Simulation summary

r2SCAN+U predicts that Co1 Ga1 Mn1 O4 (No. 91) has a saturation magnetization of 0.16 T.

r²SCAN gives Al3 As4 B2 Sb1 (No. 8) a calculated electronic band gap of 1.0 eV.

RPA@r2SCAN gives NaHS (P4/nmm) a ΔHf of -0.9 eV/atom. Experimentally, NaHS (R-3m) has a formation enthalpy of -56.5 kcal/mol, or -0.817 eV/atom (298 K).

HSE06+SOC predicts that conduction electrons in Li2 Nb4 O11 (No. 15) has a (PF/τ)_max (300 K) of 15 ×10¹⁰ W/(m K² s) and a (PF/τ)_max (600 K) of 21 ×10¹⁰ W/(m K² s).

r2SCAN+rVV10 predicts that an electron trapped by its own lattice distortion in ordered In0.75Al0.25Sb (No. 121) (remark: no self-trapped carrier was found) has a polaron self-trapping energy of 0.00 eV.

r2SCAN+U gives Cr1 F6 Ru1 (No. 148) an elastic constant C11 of 87.5 GPa, an elastic constant C12 of 3.7 GPa, an elastic constant C13 of 44.2 GPa, an elastic constant C33 of 110 GPa, an elastic constant C44 of 65.9 GPa and an elastic constant C14 of -31.8 GPa.

r2SCAN+SOC predicts that hole transport in Ag2 Ba1 Ca1 P2 (No. 164) (remark: The undoped crystal's own electrons and holes change the coefficient by 10 μV/K or more up to 10¹⁹ per cm³ at 600 K and up to 10¹⁹ at 900 K, and the second set's often at heavier doping and lower temperature too. Those values hang on the gap, and on giving electrons and holes the same relaxation time. r2SCAN usually makes a gap too narrow. HSE06 gives these bands a gap of 0.55 eV) has a S (300 K, doping 1e+18 cm⁻³) of 360 μV/K, a S (300 K, doping 1e+19 cm⁻³) of 188 μV/K and a S (300 K, doping 1e+20 cm⁻³) of 60 μV/K.

r²SCAN gives Y3Ir2Sn4 (C2/m) a volume-normalised absorption cross-section of a small spherical particle in water over 400–700 nm of 14 μm²/μm³ and a volume-normalised absorption cross-section of a small spherical particle in water over 700–1350 nm of 5.6 μm²/μm³.

r²SCAN gives In1 Mo1 Ti2 (No. 123) a volume-normalised absorption cross-section of a small spherical particle in water over 400–700 nm of 9.1 μm²/μm³ and a volume-normalised absorption cross-section of a small spherical particle in water over 700–1350 nm of 3.9 μm²/μm³.

r2SCAN+rVV10 predicts that Ba2 Te3 (No. 141) has an imaginary dielectric function ε2 (interband only) at 0.5 eV of 19, an imaginary dielectric function ε2 (interband only) at 0.75 eV of 7.8, an imaginary dielectric function ε2 (interband only) at 1 eV of 3.3, an imaginary dielectric function ε2 (interband only) at 1.25 eV of 1.7, an imaginary dielectric function ε2 (interband only) at 1.5 eV of 1.0 and an imaginary dielectric function ε2 (interband only) at 2 eV of 0.58.

r2SCAN+rVV10 gives hexagonal GeSe a bulk modulus of 24.6 GPa. Experimentally, GeSe (Pnma) has a bulk modulus of 37.9 GPa.

r2SCAN+rVV10 predicts that C10H12I2N2 (P-1) has a VB1–VB2 splitting of 0.01 eV.

PBEsol gives Al3PAsSb (P3m1) a ΔHf of -0.3 eV/atom.

r²SCAN gives Br4 Cl2 In1 Rb1 Sn1 (No. 5) (biaxial ε∥ = -0.8%, (001) plane) an average high-frequency dielectric constant of 3.167 and an orientationally averaged refractive index in the long-wavelength limit of 1.780.

r2SCAN+U+rVV10 gives Br1 Cl1 Fe1 (No. 36) an exfoliation energy of 13.3 meV Å⁻², an energy cost per atom of exfoliating a layer of 52 meV/atom, a vacuum level difference between the two sides of the monolayer of 0.09 eV and a net magnetisation M of the isolated layer of 4 μB per formula unit.

r2SCAN+rVV10 predicts that GeTeSe (P1) (remark: without LO-TO splitting) has a highest-frequency Γ mode without LO–TO splitting of 288 cm^-1.